DFT results

With r2SCAN, we obtain for Pd4CaP3 in P4/mmm an energy above hull (E_hull) of 39 meV/atom, an E_coh of 4.32 eV per atom, a N(EF) of 0.50 per eV per atom, a Sommerfeld constant without mass enhancement of 9.36 mJ/(mol K²) and a calculated density of 7.18 g/cm3.
With r2SCAN, we obtain for Rh4MgCa2P3 in P-4m2 an energy above hull (E_hull) of 52 meV/atom, an E_coh of 4.75 eV per atom, a N(EF) of 0.36 per eV per atom, a Sommerfeld constant without mass enhancement of 8.6 mJ/(mol K²) and a calculated density of 6.16 g/cm3.
With r2SCAN+rVV10, we obtain for PdTe in R-3m an energy above hull (E_hull) of 72 meV/atom, an E_coh of 3.78 eV per atom, a N(EF) of 0.49 per eV per atom, a Sommerfeld constant without mass enhancement of 2.32 mJ/(mol K²), a calculated density of 8.58 g/cm3 and a spin-orbit-corrected formation energy per atom of -0.296 eV per atom. In the lab, PdTe (P63/mmc) shows a cohesive energy of 626 kJ/mol (heats of formation) and a Sommerfeld coefficient of 6.3 mJ/(mol K²) (below 10 K, from the heat capacity, on a polycrystal). In the lab, PdTe (kotulskite, P63/mmc) shows a formation enthalpy of -37.7 kJ/mol (298.15 K). In the lab, PdTe (kotulskite, nickeline type, P63/mmc) shows a density of 9.18 g/cm³.
Calculations on ZnTiSc2 in P4/mmm with PBEsol+DMFT yield a γel of 10.844 mJ/(mol K²).
With r2SCAN+rVV10, we obtain for DyCe2Rb2S6 in C2/m an energy above hull (E_hull) of 28 meV/atom, a N(EF) of 0.95 per eV per atom, a Sommerfeld constant without mass enhancement of 24.5 mJ/(mol K²), a calculated density of 4.00 g/cm3 and a net magnetic moment excluding Dy 4f moments of 1 μB per formula unit.
Calculations on NiWTa2 in P4/mmm with PBEsol+DMFT yield a γel of 9.396 mJ/(mol K²).
Calculations on Bi2ZnTi5 in I4/mcm with r2SCAN yield an energy above hull (E_hull) of 12 meV/atom, an E_coh of 3.92 eV per atom, a N(EF) of 0.63 per eV per atom, a Sommerfeld constant without mass enhancement of 11.92 mJ/(mol K²), a calculated density of 8.07 g/cm3 and a spin-orbit-corrected formation energy per atom of -0.212 eV per atom.
With r2SCAN, we obtain for Co6SrAs4 in P-6m2 an energy above hull (E_hull) of 131 meV/atom, an E_coh of 4.01 eV per atom, a N(EF) of 0.57 per eV per atom, a Sommerfeld constant without mass enhancement of 14.7 mJ/(mol K²) and a calculated density of 8.05 g/cm3.
Calculations on Ga2CuIr2CrTi2 in P-4m2 with PBEsol+DMFT yield a γel of 43.168 mJ/(mol K²).
With r2SCAN, we obtain for IrCaBN in P4/nmm an energy above hull (E_hull) of 74 meV/atom, an E_coh of 6.01 eV per atom, a N(EF) of 0.33 per eV per atom, a Sommerfeld constant without mass enhancement of 3.08 mJ/(mol K²), a calculated density of 8.10 g/cm3 and a spin-orbit-corrected formation energy per atom of -0.962 eV per atom.
Calculations on Ir3Co in Pm-3m (-2.4% isotropic strain within the (001) plane) with PBEsol+DMFT yield a γel of 16.216 mJ/(mol K²).
With PBEsol+DMFT at 600 K with a fixed double counting, we obtain for SnTi5 in P2_1/m (double counting: fixed, bands: pbesol, kelvin: 600) a proportion of states on the magnetic ions at the poorer edge of the DMFT band gap, defined as 0 if the gap is absent or set by a broad band of 0.00 % and an electronic heat capacity coefficient by DMFT of 17.16 mJ/(mol K²).
Calculations on Cu3TcCl8 in C2 with r2SCAN yield an energy above hull (E_hull) of 29 meV/atom, an E_coh of 3.15 eV per atom, a N(EF) of 0.27 per eV per atom, a Sommerfeld constant without mass enhancement of 7.6 mJ/(mol K²) and a calculated density of 3.66 g/cm3.
Calculations on Zn2Cu7Mg3 in R-3m with r2SCAN yield an energy above hull (E_hull) of 40 meV/atom, an E_coh of 3.05 eV per atom, a N(EF) of 0.38 per eV per atom, a Sommerfeld constant without mass enhancement of 10.8 mJ/(mol K²) and a calculated density of 6.34 g/cm3.
Calculations on a CoLaBC(001) slab in P4/nmm (7.7 Å slab) with PBEsol+DMFT yield a γel of 14.496 mJ/(mol K²).
With r2SCAN, quasi-harmonic to first order, at constant pressure, with the electrons' part, if any, we obtain for AuScGe in P6_3mc a CP (r²SCAN, T = 300 K) of 73.2 J/(mol K).